Simulation summary

tetragonal InSc2Sb in I-4m2 by DFT-r2SCAN -> bulk elastic modulus 74 GPa
Pd3Au4Cu in C2/m by EAM (force field) -> bulk elastic modulus 170 GPa
NbCrSi in P-62m by DFT-PBEsol -> bulk elastic modulus 227 GPa
YMn2Co2 in I4/mmm by MACE-MPA-0 (machine-learned potential) (remark: not the ground state) -> bulk elastic modulus 80 GPa
tetragonal Ir4RhCr3 in I4/mmm by DFT-r2SCAN -> bulk elastic modulus 257 GPa
monoclinic AlCaH5 in P2_1/c by DFT-r2SCAN -> bulk elastic modulus 47 GPa
PaBr11 in P-1 by r²SCAN+rVV10 -> bulk elastic modulus 12 GPa
rock-salt YS in Fm-3m by DFT-r2SCAN -> bulk elastic modulus 100 GPa; vs experiment: bulk modulus = 96.95 GPa (single crystal, from ultrasonic single-crystal elastic constants)
Ba3Sr7Ga4 in C2/m by DFT-r2SCAN -> bulk elastic modulus 18 GPa
tetragonal Al2Pd5Mn in I4/mmm by DFT-r2SCAN -> bulk elastic modulus 160 GPa
thenardite-type Cd2SiO4 by RPBE, Reuss's bound, as under hydrostatic pressure -> bulk elastic modulus 83 GPa; vs experiment: bulk modulus = 119.5 GPa (thenardite structure, high-pressure structure refinement)
tetragonal Pd4Nb5Si4 in I4/m by DFT-r2SCAN -> bulk elastic modulus 200 GPa
CsKAuP in P21/m by PET-OMat-S (machine-learned potential) -> bulk elastic modulus 15 GPa
Heusler AlHfRu2 by DFT-r2SCAN -> bulk elastic modulus 211 GPa
Hg2SnGeP4 in I-4 by DFT-PBEsol -> bulk elastic modulus 70 GPa
orthorhombic InNa3K2O4 in Pnnm by DFT-r2SCAN -> bulk elastic modulus 49 GPa
tetragonal AlGaZnTe4 in I-4 by r²SCAN+rVV10 -> bulk elastic modulus 37 GPa
tetragonal Al5Ag38Ta8Sc29 in P4/mmm by DFT-r2SCAN -> bulk elastic modulus 101 GPa
monoclinic Tl4S3 in P2_1/c by r²SCAN+rVV10 -> bulk elastic modulus 28 GPa
tetragonal Al2ZnLaGe in I4mm by PET-OMAD-S (machine-learned potential) -> bulk elastic modulus 72 GPa
orthorhombic Rh3Ni3Zr2 in Pmmm by DFT-r2SCAN -> bulk elastic modulus 202 GPa
AgAlSnSe4 in I-4 by r²SCAN+rVV10 -> bulk elastic modulus 35 GPa
rhombohedral BeCd3Se4 in R3m by DFT-r2SCAN -> bulk elastic modulus 54 GPa
Ca3Y2C10 in C2/m by DFT-r2SCAN -> bulk elastic modulus 82 GPa
cubic In7Ca in Fm-3m by DFT-r2SCAN -> bulk elastic modulus 42 GPa
monoclinic In4Ag2Sr3 in C2/m by DFT-r2SCAN -> bulk elastic modulus 40 GPa
tetragonal TiSrN2 in P4/nmm by r²SCAN+rVV10 -> bulk elastic modulus 134 GPa
Na2LiGaAs2 in Cmce by DFT-r2SCAN -> bulk elastic modulus 37 GPa
tetragonal La4Sr in I4/mmm by PET-OMat-S (machine-learned potential) -> bulk elastic modulus 19 GPa
cubic NiBiTe in P2_13 by r²SCAN+rVV10 -> bulk elastic modulus 86 GPa
Sc2NiAl4Si2 in I4/mmm by DFT-r2SCAN -> bulk elastic modulus 109 GPa
MoCoRu2 in P4/mmm by DFT-r2SCAN -> bulk elastic modulus 263 GPa